First-principles data

## Sr2P2O2Se3 [C2/m]
PBEsol results
cell volume per atom: 21 Å³/atom

## Rb2SiSb2 [No. 72]
SOGGA results
cell volume per atom: 38 Å³/atom

## barium disulfide (BaS2) [No. 71]
r2SCAN results
cell volume per atom: 31 Å³/atom
lab value: BaS2 (C2/c): volume = 29.04 Å³/atom (diffraction)

## Y2N3 [No. 164]
OFR2 results
cell volume per atom: 14 Å³/atom

## CaYbNi4Ge2 [No. 187]
r2SCAN results
cell volume per atom: 17 Å³/atom

## KCuHfSe3 [No. 63]
r2SCAN results
cell volume per atom: 24 Å³/atom

## PtTe [No. 194]
rSCAN results
cell volume per atom: 22 Å³/atom
lab value: volume = 19.93 Å³/atom (diffraction)

## MgPdTe [No. 216]
r2SCAN results
cell volume per atom: 21 Å³/atom

## HfSHCl [R3m]
rVV10 results
cell volume per atom: 17 Å³/atom

## TaSiC2 [No. 186]
LDA results
cell volume per atom: 12 Å³/atom

## VNi14As [No. 123]
r2SCAN results
cell volume per atom: 11 Å³/atom

## SrTcO4F [No. 12]
r2SCAN results
cell volume per atom: 19 Å³/atom

## BaSiBi [No. 194]
r2SCAN results
cell volume per atom: 34 Å³/atom

## Sc4InGaN2 [No. 187]
MS-PBEl results
cell volume per atom: 17 Å³/atom

## tongbaite (trichromium dicarbide)
vdW-DF2 results
cell volume per atom: 9 Å³/atom
lab value: volume = 8.98 Å³/atom (diffraction)

## PuO2 [Fm-3m]
r²SCAN+U results
cell volume per atom: 13 Å³/atom
lab value: volume = 13.09 Å³/atom (diffraction)

## ScMgPdAg [No. 216]
r2SCAN results
cell volume per atom: 18 Å³/atom

## Ti3W2Al [No. 123]
PBEsol results
cell volume per atom: 16 Å³/atom

## Rb2NaEuCl6 [No. 225]
r²SCAN+rVV10 results
cell volume per atom: 30 Å³/atom

## Sr2CaAsPO8 [No. 160]
r2SCAN results
cell volume per atom: 13 Å³/atom

## CaRuGe2 [No. 63], non-spin-polarized
r2SCAN results
cell volume per atom: 20 Å³/atom

## V2CrCoIr2Al2 [P-4m2]
r2SCAN results
cell volume per atom: 13 Å³/atom

## RhCu2Ga [No. 123], [110] axis strained uniaxially by +2%
SevenNet-0 (machine-learned potential) results
cell volume per atom: 13 Å³/atom

## Sc3SeBr4Cl3 [No. 156]
r²SCAN+rVV10 results
cell volume per atom: 27 Å³/atom